Simulation summary

CoPt3 in I4/mmm by EAM (force field) -> G_VRH 79.28 GPa, E_VRH 217.7 GPa, c11 357.4 GPa, c12 250.1 GPa, c13 250.3 GPa, c33 355.6 GPa
InV3 in Pm-3n by MACE-MPA-0 (machine-learned potential) (remark: doubtful: the cell is unstable against strain in DFT) -> G_VRH 31.74 GPa, E_VRH 88.95 GPa, c11 187.4 GPa, c12 131.4 GPa, c44 34.51 GPa, ν_VRH 0.401
MnGeF6 in P-1 by DFT (r2SCAN) -> G_VRH 25.97 GPa, E_VRH 57.27 GPa, maximum phonon frequency at Γ (simulation cell) 638.7 cm^-1, maximum spin magnetic moment on a single atom 4.449 μB, ν_VRH 0.103, longitudinal wave velocity of the polycrystalline aggregate 3.859 km s⁻¹
Cu (copper) by MEAM (force field) -> G_VRH 51.51 GPa, E_VRH 137.9 GPa, c11 176.4 GPa, c12 125.2 GPa, c44 82.07 GPa, ν_VRH 0.339 [lab value: shear modulus = 47 GPa (298 K), Young's modulus = 129.8 GPa (fcc), C11 = 168 GPa (fcc, single crystal, 298 K), C12 = 121 GPa (single crystal, 300 K), C44 = 74.64 GPa (fcc, 300 K, electromagnetic acoustic resonance), Poisson's ratio = 0.346]
Ca2Ga3Si in Cm by PET-OMAD-S (machine-learned potential) -> G_VRH 25.79 GPa, E_VRH 66.76 GPa, ν_VRH 0.294, longitudinal wave velocity of the polycrystalline aggregate 4.492 km s⁻¹, transverse elastic wave velocity in the polycrystal 2.425 km s⁻¹, θD^el 296.8 K
Co2Ga2LaZr in P-3m1 by MACE-MPA-0 (machine-learned potential) -> G_VRH 41.51 GPa, E_VRH 105.5 GPa, c11 167.2 GPa, c12 67.12 GPa, c13 36.20 GPa, c33 105.3 GPa
Ge4SeTe3 in Pm-3m by MACE-MPA-0 (machine-learned potential) -> G_VRH 32.10 GPa, E_VRH 79.79 GPa, c11 144.8 GPa, c12 5.20 GPa, c44 17.94 GPa, ν_VRH 0.243
C10H4F2O2Te in Pnma by r2SCAN+D3(BJ) -> G_VRH 4.15 GPa, E_VRH 11.06 GPa, ν_VRH 0.333
Al3BaPd2 in P6/mmm by PET-OMAD-S (machine-learned potential) -> G_VRH 41.01 GPa, E_VRH 106.1 GPa, c11 128.3 GPa, c12 41.83 GPa, c13 73.08 GPa, c33 154.2 GPa
BaO6OsSb in P312 by SevenNet-0 (machine-learned potential) -> G_VRH 28.79 GPa, E_VRH 77.60 GPa, c11 148.4 GPa, c12 87.37 GPa, c13 55.82 GPa, c33 99.19 GPa
Al3CuLu2 in Cm by MACE-MPA-0 (machine-learned potential) -> G_VRH 44.90 GPa, E_VRH 114.0 GPa, ν_VRH 0.269, longitudinal wave velocity of the polycrystalline aggregate 4.484 km s⁻¹, transverse elastic wave velocity in the polycrystal 2.521 km s⁻¹, θD^el 311.0 K
Ir2TiZn in P4/mmm by PET-OMAD-S (machine-learned potential) -> G_VRH 71.27 GPa, E_VRH 193.8 GPa, maximum phonon frequency at Γ (simulation cell) 244.7 cm^-1, ν_VRH 0.359, longitudinal wave velocity of the polycrystalline aggregate 4.672 km s⁻¹, transverse elastic wave velocity in the polycrystal 2.189 km s⁻¹